First-principles data

## orthorhombic Pb2KRbCl6 [Amm2]
r2SCAN shifted to the HSE06 gap with spin–orbit coupling results
n (E ∥ a, λ = 589 nm): 2.12
real part of the refractive index for E ∥ b at 589 nm: 2.02
refractive index n in the crystallographic c direction at λ = 589 nm: 2.03

## triclinic CrPS4 [P-1]
r2SCAN+rVV10 shifted to the HSE06 gap results
refractive index for 589 nm light polarised at an angle of 42° to the b-axis: 2.29
589 nm refractive index for polarization 47° off the c-axis: 2.65
refractive index n at 3° from [100] (λ = 589 nm): 2.93

## triclinic C17H15ClCuN2O2 [P-1]
r2SCAN+rVV10 shifted to the HSE06 gap results
refractive index n at 26° from [100] (λ = 589 nm): 1.58
refractive index for 589 nm light polarised at an angle of 37° to the b-axis: 1.99
589 nm refractive index for polarization 40° off the c-axis: 2.13

## tetragonal Mo2YbNaO8 [I-4]
r2SCAN shifted to the HSE06 gap results
real part of the refractive index at 589 nm with the electric field perpendicular to c: 2.02
refractive index n in the crystallographic c direction at λ = 589 nm: 1.96

## monoclinic TiBaSe3 [Cc]
r2SCAN+rVV10 shifted to the HSE06 gap results
index of refraction at 589 nm for light polarized perpendicular to the ab-plane: 3.37
n (E ∥ a, λ = 589 nm): 3.39
real part of the refractive index for E ∥ b at 589 nm: 3.59
expt.: TiBaSe3 (P31c): refractive index 3.2 (in the basal plane, polarised FTIR with ellipsometry)

## K4Y3UTe8 [R-3m]
r2SCAN+rVV10 shifted to the HSE06 gap results
real part of the refractive index at 589 nm with the electric field perpendicular to c: 2.43
refractive index n in the crystallographic c direction at λ = 589 nm: 2.37

## triclinic C6H11NO2 [P-1]
r2SCAN+rVV10 shifted to the HSE06 gap results
refractive index for 589 nm light polarised at an angle of 56° to the b-axis: 1.58
589 nm refractive index for polarization 43° off the c-axis: 1.63
refractive index n at 44° from [100] (λ = 589 nm): 1.68

## monoclinic SeS2 [C2]
r2SCAN+rVV10 shifted to the HSE06 gap results
n (E ∥ a, λ = 589 nm): 2.40
real part of the refractive index for E ∥ b at 589 nm: 2.66
index of refraction at 589 nm for light polarized perpendicular to the ab-plane: 3.27

## orthorhombic CeRaO3 [Imma]
r2SCAN shifted to the HSE06 gap with spin–orbit coupling results
n (E ∥ a, λ = 589 nm): 2.12
real part of the refractive index for E ∥ b at 589 nm: 2.12
refractive index n in the crystallographic c direction at λ = 589 nm: 2.13

## monoclinic VSr2BaF8 [P2/m]
r2SCAN+U shifted to the HSE06 gap results
589 nm refractive index for polarization 38° off the c-axis: 1.51
refractive index n at 43° from [100] (λ = 589 nm): 1.52
real part of the refractive index for E ∥ b at 589 nm: 1.52

## Ba3GaSe4Cl [Pnma]
r2SCAN+rVV10 shifted to the HSE06 gap results
n (E ∥ a, λ = 589 nm): 2.34
real part of the refractive index for E ∥ b at 589 nm: 2.38
refractive index n in the crystallographic c direction at λ = 589 nm: 2.32

## orthorhombic KRb2H3 [Immm]
r2SCAN+rVV10 shifted to the HSE06 gap results
n (E ∥ a, λ = 589 nm): 1.65
real part of the refractive index for E ∥ b at 589 nm: 1.66
refractive index n in the crystallographic c direction at λ = 589 nm: 1.65

## rhombohedral TlTi2P3O12 [R-3c]
r2SCAN shifted to the HSE06 gap results
real part of the refractive index at 589 nm with the electric field perpendicular to c: 1.96
refractive index n in the crystallographic c direction at λ = 589 nm: 2.03

## PbCrPuO6 [P-31c]
r2SCAN shifted to the HSE06 gap results
real part of the refractive index at 589 nm with the electric field perpendicular to c: 3.05
refractive index n in the crystallographic c direction at λ = 589 nm: 2.48

## tetragonal InCuI4 [I-4]
r2SCAN+rVV10 shifted to the HSE06 gap results
real part of the refractive index at 589 nm with the electric field perpendicular to c: 2.36
refractive index n in the crystallographic c direction at λ = 589 nm: 2.42

## monoclinic IrCd2Na2O6 [C2/m]
r2SCAN shifted to the HSE06 gap results
real part of the refractive index for E ∥ b at 589 nm: 3.44
589 nm refractive index for polarization 4° off the c-axis: 2.66
refractive index (589 nm, nearly ⊥ bc plane): 4.18